1. C₁₂H₁₂N₂Te₂ [P-1], under an applied pressure of 1.5 GPa: DFT-LDA calculated minimum direct energy gap 1.169 eV
2. Sc₂Ge₂O₇ [P4₃2₁2]: OFR2 calculated minimum direct energy gap 4.152 eV
3. ZnMoN₂ [P6₃/mmc], (10-10)-plane biaxial strain: +1.5%, cell clamped out of plane: HSE12s calculated minimum direct energy gap 2.248 eV
4. GaAlN2 [R3m], +2% biaxial strain in the (10-10) plane, other dimensions held: HSE06 hybrid DFT calculated minimum direct energy gap 3.513 eV
5. RbKCdO₂ [I4mm], (110)-oriented surface, film 11.3 angstroms in thickness: HSE06 hybrid DFT calculated minimum direct energy gap 3.019 eV
6. Na₃InI₂Cl₄ [P-1], (001) in-plane biaxial strain of +2%: DD-r²SCANH calculated minimum direct energy gap 4.712 eV
7. Mg₂TaN₃ [Cmc2₁]: DD-r²SCANH calculated minimum direct energy gap 5.004 eV
8. AlBN₂ [Cm]: HSE12 calculated minimum direct energy gap 4.409 eV
9. BaCu₂GeS₄ [P3₁21], under an applied pressure of 3 GPa: AM05 calculated minimum direct energy gap 1.274 eV; vs lab value: BaCu2GeS4 (P3121) at ambient pressure: band gap 2.47 eV (powder)
10. S₈O [Pca2₁], under an applied pressure of 8 GPa: DD-r²SCANH calculated minimum direct energy gap 2.842 eV
11. MgGeO₃ [P2₁/m]: HSE06+D3 calculated minimum direct energy gap 5.398 eV; vs lab value: MgGeO3 (Pbca): optical gap 5.68 eV (polycrystal, 295 K, diffuse reflectance)
12. NaLiAg₂HfS₄ [P-42m], (001) in-plane biaxial strain of -1%: rev-vdW-DF2 calculated minimum direct energy gap 2.352 eV
13. Ru₂GeSi [P2₁], (010)-plane biaxial strain: +2.4%, cell clamped out of plane: r2SCAN meta-GGA (remark: doubtful: the gap is so narrow that the bands may be crossed or inverted) calculated minimum direct energy gap 0.260 eV; vs lab value: unstrained RuSi0.5Ge0.5 (alloy, P213): band gap 0.2 eV (electrical transport)
14. NaAlH4 [Cmcm], on the lattice of NaGaH4: HSE06 hybrid DFT calculated minimum direct energy gap 6.195 eV
15. PbBr₂ [P4₂/mnm]: HSE06 hybrid DFT calculated minimum direct energy gap 3.526 eV; vs lab value: PbBr2 (Pnma): band gap 4.1 eV (8 K, two-photon excitation spectroscopy)
16. Cs2RbI3 [Immm], (100) surface, 10.6 Å film: r2SCAN meta-GGA calculated minimum direct energy gap 4.099 eV
17. CO2-III [Cmce]: rVV10 calculated minimum direct energy gap 6.766 eV
18. Ba₂SrO₃ [Immm], +3% strain along the [010] axis, no transverse cell relaxation: DD-r²SCANH calculated minimum direct energy gap 4.890 eV
19. InGa3AlSb5 [R3m]: HISS calculated minimum direct energy gap 0.859 eV, directionally averaged hole effective mass (harmonic mean) 0.143 m_e
20. Bi₂Sb₄STe₈ [Cm], free-standing 2D crystal, 2-layer slab: HSEsol+SOC calculated minimum direct energy gap 0.238 eV
21. C₉H₅N [P-1]: RS-DDH calculated minimum direct energy gap 5.281 eV
22. AlGa₂AsO₇ [Cm], keeping the AlGa₂PO₇ lattice: r2SCAN meta-GGA calculated minimum direct energy gap 4.239 eV
23. RbAsS₂ [Cc], (010) in-plane biaxial strain of +1%: M06-SX calculated minimum direct energy gap 3.108 eV
24. Y2SiMoO8 [I-4], on the lattice of Y2GeMoO8: r2SCAN meta-GGA calculated minimum direct energy gap 2.698 eV